Crystal & Symmetry & Case & Theory & V/N [A^3/atom] & measured \\
\hline
Hf3W & Immm & - & DFT-PBEsol & 19.8 & - \\
NiS2 & P-3m1 & - & r²SCAN+rVV10 & 15.6 & NiS2 (Pa-3): volume = 15.32 Å³/atom (295 K, diffraction) \\
barium lanthanum telluride BaLa₃Te₄ & Cmmm & - & r²SCAN+rVV10 & 35.6 & - \\
Al4NAs3 & Amm2 & at 8 GPa & DFT-PBEsol & 17.6 & - \\